Crystal, Symmetry, Case, Method, Remark, Result, experiment
MnGe, P63/mmc, -, r2SCAN, -, μ_0M_s 1.10 T; spin polarisation at the Fermi level 25 %, "MnGe (cubic B20 (FeSi type), P213): saturation moment per atom = 1 μB (ceramic, high-field magnetisation)"
rhombohedral Pd3Se2, "R32, no. 155", at 5 GPa, r2SCAN, -, DOS within ~0.2 eV of E_F 0.346 states/eV per atom, -
GaAl3BAs5, R3m, R3m order with 21% unlike pairs, PET-MAD-S 1.6+D3(BJ) (machine-learned potential), -, V/N 20.7 Å³/atom, -
tetragonal AlMg, "P4/mmm, no. 123", -, r2SCAN, -, 3p orbital population per Al atom (occupied states) 2.8; Al 3p-band center vs. E_F (occupied states) -3.12 eV, -
orthorhombic InAlZr2, "Pmmm, no. 47", -, LAK, -, DOS within ~0.2 eV of E_F 0.640 states/eV per atom; mean magnitude of the group velocity on the Fermi surface 4.419 10⁵ m/s, -
tetragonal ZnMgS2, "P-4m2, no. 115", "S vacancy, in the growth that favours it most", r2SCAN with HSE06 band edges, further charges may be stable, energy of formation for net charge +2 with the electron chemical potential at the VBM -1.61 eV; energy of formation for net charge +1 with the electron chemical potential at the VBM 0.46 eV; energy of formation for net charge 0 with the electron chemical potential at the VBM 2.43 eV; energy of formation for net charge -1 with the electron chemical potential at the VBM 5.88 eV; energy of formation for net charge -2 with the electron chemical potential at the VBM 9.73 eV, -
Y2RhIrB2N2, P-4m2, -, r2SCAN, -, Im ε_inter at ħω = 0.5 eV 11; Im ε_inter at ħω = 0.75 eV 19; Im ε_inter at ħω = 1 eV 40; Im ε_inter at ħω = 1.25 eV 19; Im ε_inter at ħω = 1.5 eV 10; Im ε_inter at ħω = 2 eV 10, -
monoclinic LaCs3Cl6, "C2/c, no. 15", -, r2SCAN+rVV10, -, valence-band separation E_v1 − E_v2 0.00 eV, -
orthorhombic Sn2Ni, "Pnnm, no. 58", -, HSE06, doubtful: it relaxed to a cell whose proportions differ from the given one's by over 8%; without LO-TO splitting, highest-frequency Γ mode without LO–TO splitting 239 cm-1, -
ScPd, Pm-3m, -, r2SCAN, -, "unscreened plasma energy ħω_pl 6.8 eV; v_F,rms 0.72 ×10⁶ m/s; D(E_F) including both spins 0.60 per eV per atom; λ_ep 0.35; transport EPC parameter 0.45; λ_tr-weighted median phonon energy 8.4 meV", -
tetragonal ZnCr3B, "P-4m2, no. 115", -, r2SCAN, -, heat of formation -0.14 eV atom⁻¹, -
trigonal RhBaSbO6, "P312, no. 149", -, r2SCAN, -, mean local plus induced spin moment per Rh atom 2 μB, -